DFT results

CdPtSr (#62); DFT-r2SCAN; cell volume per atom: 24.3 A^3/atom [measured: volume 24.41 Å³/atom (298 K, diffraction)]
tetragonal strontium tungsten oxide, F substituting for O; DFT-HSE06; charge-state transition level (0/+) referenced to the VBM: 4.17 eV; donor ionization energy (0/+): 1.88 eV; acceptor ionization energy (-/0): 5.48 eV; charge-state transition level (-/0) under the CBM: 0.57 eV
CoNi (Pmmn); r2SCAN + SOC; magnetic polarization J (spin only): 1.42 T [measured: CoNi (Fm-3m): saturation moment per atom 1.2 μB (extrapolated to 0 K and infinite field, magnetic induction)]
Ta$_3$Zr$_2$Ge$_4$ (#62), (011)-oriented surface; DFT-r2SCAN; specific surface energy: 1.92 J/m²
GaCu$_6$O$_8$Br (#225); DFT-r2SCAN; magnetic moment: 0.00 μB/atom
NbTaO$_5$ (#6), under 10 GPa pressure; DFT-r2SCAN; theoretical lowest direct band-gap energy E$_{dir}$: 3.497 eV
ordered Ba$_{0.5}$Sr$_{0.5}$Te$_{0.5}$Se$_{0.5}$ (#160); r2SCAN and r2SCAN+rVV10 (remark: signs depend on the cell's orientation); r$_{51}$^el: 0.13 pm/V; r$_{13}$^el: 0.13 pm/V; r$_{22}$^el: -0.20 pm/V; r$_{33}$^el: -0.23 pm/V
Ti$_7$Te (#225), under 6 GPa pressure; BEEF-vdW; cell volume per atom: 16.6 A^3/atom
Al$_3$Au$_4$AgSr$_2$ (#115); DFT-r2SCAN; Fermi-level density of states g(E$_F$) in the presence of SOC: 0.41 per eV per atom
Ru$_3$ZrC (#221); DFT-r2SCAN; N(E) within ~0.2 eV of E$_F$: 0.282 states/eV per atom; free-carrier plasma energy averaged over all directions: 4.176 eV; product of resistivity and electron mean free path, averaged over directions: 16.50 10⁻¹⁶ Ω m²
TlCd$_2$AgSe$_4$ (#121); DFT-PBEsol; Hill-averaged shear modulus G$_H$: 13.81 GPa; Young's modulus E in the Hill approximation: 37.97 GPa; elastic stiffness c11: 60.89 GPa; elastic stiffness c12: 45.98 GPa; elastic stiffness c13: 45.25 GPa; elastic stiffness c33: 60.62 GPa
C$_{12}$H$_{14}$Cl$_2$Te (#2); r2SCAN+rVV10; average Bader charge of Te: 1.60 e; average Bader charge of Cl: -0.59 e
SnNa$_2$Br$_4$ (#65); DFT-PBEsol; lowest ω$_{opt}$(Γ) (< 0 if imaginary): 38.31 cm⁻¹; average high-frequency dielectric constant: 3.757; static refractive index n(0) averaged over directions: 1.938
CeCuS2 (P21/c), at 300 K; DFT-r2SCAN; force from third-order IFCs as % of that from second-order IFCs at classical thermal displacements: 21; percentage share of four-phonon interactions in the scattering of heat-conducting phonons: 25; percentage of κ$_{lat}$ carried by phonon coherences: 23
Ca3CeMn4O12 (Pm); r2SCAN+U; theoretical full band gap of the gapped spin channel: 2.26 eV
TiGeSe$_3$ (#2); r2SCAN+rVV10; in-plane electron mass: 1.7 m0; conduction-band density-of-states effective mass: 5.5 m0; effective DOS N$_c$ (T = 300 K): 3.3e+20 per cm³; energy offset of the next same-spin conduction band: 0.01 eV; effective hole mass: 1.1 m0; hole effective mass parallel to the layers: 0.82 m0
LaRhAs (P63/mmc); DFT-r2SCAN; bare plasma frequency ω$_{pl}$: 4.31 eV; root mean square (RMS) electron velocity on the Fermi surface: 3.90 ×10⁵ m/s; resistivity–mean free path product (ρλ): 12.7 ×10⁻¹⁶ Ω m²; ħω_p,min: 2.58 eV; ħω_p (max): 4.96 eV; ρ × λ (best axis): 10.6 ×10⁻¹⁶ Ω m²
PtMo$_2$Ta (#40); PET-MAD-S 1.6 (machine-learned potential); cell volume per atom: 16.0 A^3/atom
Ca$_4$Bi$_{0.467}$P$_{1.533}$O (#139), randomly substituted solid solution; r2SCAN+rVV10; cell volume per atom: 22.5 A^3/atom
magnesium metaniobate (#12); DFT-r2SCAN; C$_{44}$: 31.6 GPa; C$_{55}$: 78.4 GPa; C$_{66}$: 38.3 GPa; C$_{15}$: 20.0 GPa; C$_{25}$: -10.4 GPa; C$_{35}$: -6.3 GPa
AuPdSi (#216); DFT-r2SCAN (remark: metallic, and in good metals electrons carry most of the heat); B/G ratio: 4.48; P-wave velocity V$_P$: 4.26 km s⁻¹; transverse sound velocity: 1.77 km s⁻¹; v$_m$: 2.00 km s⁻¹; Θ$_D$: 234 K; minimum lattice contribution to the thermal conductivity: 0.67 W m⁻¹ K⁻¹
Ce$_2$Te$_7$O$_{17}$Cl$_2$ (#13); DFT-r2SCAN; hull distance: 0.0 meV atom⁻¹; cohesive energy (E$_{coh}$): 4.29 eV/atom; crystallographic density D$_x$: 5.09 g/cm3; SOC-corrected formation energy: -1.611 eV/atom
FeSbTe (#14); DFT-r2SCAN; NN Fe–Sb separation: 2.49 Å; NN Fe–Te separation: 2.60 Å
Al$_4$CoRu$_3$ (#139), (100)-oriented surface, d$_{slab}$ = 8.3 Å; r2SCAN+rVV10; N(E) within ~0.2 eV of E$_F$: 0.764 states/eV per atom
Sn$_8$Fe$_7$ (#10), (10$\bar{1}$)-oriented surface, top layer half a plane of Fe, then Sn; DFT-r2SCAN; isotropic surface stress f (tensile positive): 1.1 N/m
Fe$_2$NiI$_6$Br$_2$ (#147); r2SCAN+U+rVV10 shifted to the HSE06 gap; index of refraction at 589 nm for light polarized perpendicular to the c-axis: 2.93; n$_c$(589 nm): 2.71
Si$_{56}$N$_{44}$ glass (2.608 g/cc); r2SCAN+rVV10 (remark: a learned potential made the glass); harmonic specific heat at 500 K: 0.929 J/g·K; harmonic specific heat at 600 K: 0.984 J/g·K
Sn$_4$Ni$_3$Th$_3$ (#220), (321)-oriented surface, spin polarization neglected; DFT-r2SCAN; specific surface energy: 1.27 J/m²
monoclinic ZrO$_2$ (110) with a Ti (10$\bar{1}$0) overlayer; r2SCAN+rVV10 with HSE06 band edges (remark: this method failed a lab check: a barrier's change between two metals on one substrate); Schottky barrier height for electrons: 1.18 eV; Schottky barrier height for holes: 4.02 eV
Mg (0001)/Pb (111), coincidence cell 2; r2SCAN+rVV10; interfacial work of separation: 1.11 J/m²; shortest interatomic distance across the interface: 3.06 Å; ΔΦ (film relative to the substrate): 0.240 eV
In$_4$Cu$_3$ (#65); DFT-r2SCAN; enthalpy of formation: 0.05 eV/atom
InZr$_2$Sc (#139); DFT-r2SCAN; magnetic moment: 0.00 μB/atom